First-principles data

* ScPS4 (scandium thiophosphate) (space group No. 2), at 600 K: r2SCAN+rVV10 lattice thermal conductivity (κ_l) along [100] 2.7 W/mK, lattice contribution to the b-axis thermal conductivity 1.8 W/mK, c-axis lattice thermal conductivity 0.64 W/mK
* Sn (100)–CrB-structured TaB (101) interface: r2SCAN+rVV10 work of separation 2.33 J/m^2, min(W_sep, 2γ_metal) 1.19 J/m^2, contact angle 0 °, interfacial separation 1.86 Å
* K2Sc2US6 (space group C2/m): r2SCAN+rVV10 main component V_zz of the EFG tensor at K -2.05 ×10²¹ V/m², K-site field-gradient asymmetry parameter 0.02, K quadrupolar coupling constant C_Q (absolute value) 2.99 MHz, highest-frequency K NQR line 1.49 MHz, main component V_zz of the EFG tensor at Sc 0.49 ×10²¹ V/m², Sc-site field-gradient asymmetry parameter 0.32
* IrLa2PtZn4 (space group No. 38): DFT-r2SCAN unscreened Drude ħω_p 3.90 eV, minimum Drude plasma frequency over polarization directions 3.06 eV, energy of the lowest plasmon mode 12.93 eV, solar-weighted absorptance of an optically thick sample 44 %, fraction of daylight transmitted by a 10-nm-thick film 24 %, width of the hyperbolic region 0.00 eV
* Bi2OS2 (space group No. 129): full matrix elements in PBEsol, on HSE06's bands μ_e from full e–ph matrix elements 240 cm² V⁻¹ s⁻¹
* PdSn4P2 (space group P2/m): r2SCAN+rVV10 N(E_F) with SOC 0.25 per eV per atom
* As2Cu4Eu (space group No. 166), Eu-151 Moessbauer spectrometry: DFT-r2SCAN Eu isomer shift relative to EuF3 -9.4 mm/s, quadrupolar coupling constant at the Eu nucleus -3.75 mm/s, main component V_zz of the EFG tensor at Eu -2.98 ×10²¹ V/m², Eu-site field-gradient asymmetry parameter 0.00
* Fm-3m PtSn2(110) on P31c Si3N4(10-10): r2SCAN+rVV10 minimum distance across the interface d_min 2.08 Å, interface dipole barrier -0.49 eV
* CdMg14O16Zn (space group No. 47), at 300 K: DFT-r2SCAN lattice thermal conductivity (κ_l) along [100] 18 W/mK, lattice contribution to the b-axis thermal conductivity 16 W/mK, c-axis lattice thermal conductivity 15 W/mK
* orthorhombic iron disilicide, at 2 GPa: DFT-HSE06 maximum first-shell Fe–neighbour separation r_max 2.405 Å, change in cell volume -0.955 %
* Cd2MgSe3 (space group No. 44): r2SCAN+rVV10 main component V_zz of the EFG tensor at Mg 0.136 ×10²¹ V/m², Mg-site field-gradient asymmetry parameter 0.90, Mg quadrupolar coupling constant C_Q (absolute value) 0.656 MHz, highest-frequency Mg NQR line 0.176 MHz, main component V_zz of the EFG tensor at Cd -0.36 ×10²¹ V/m², Cd-site field-gradient asymmetry parameter 0.59
* GaTe/WSeS van der Waals heterostructure: r2SCAN+rVV10 with HSE06 band edges (remark: this method failed a lab check: barrier for holes) valence band offset of the bottom layer with respect to the top layer -0.243 eV
* beta-cristobalite silicon(IV) oxide (space group No. 122): DFT-HSE06 calculated minimum direct energy gap 7.60 eV, volumetric mass density 2.16 g/cm^3, energy relative to competing phases -376 meV per atom [experiment: SiO2 (P42/mnm): optical gap = 8.75 eV (single crystal, 290 K, optical absorption threshold); SiO2 (amorphous, fused quartz fiber): density = 2.2 g/cm³]
* RuRh3Ga4 (space group P4/mmm): DFT-r2SCAN main component V_zz of the EFG tensor at Ga -1.11 ×10²¹ V/m², Ga-site field-gradient asymmetry parameter 0.88, Ga quadrupolar coupling constant C_Q (absolute value) 4.58 MHz, highest-frequency Ga NQR line 2.57 MHz
* AgCa2F8La (space group No. 139), Sr_{Ca} defect, 1 in 4: DFT-r2SCAN substitution energy 0.0 eV
* In4AsP3 (space group P-43m), interstitial H: DD-RSH-CAM donor level (0/+) above E_v 1.18 eV, donor level (0/+) below E_c 0.00 eV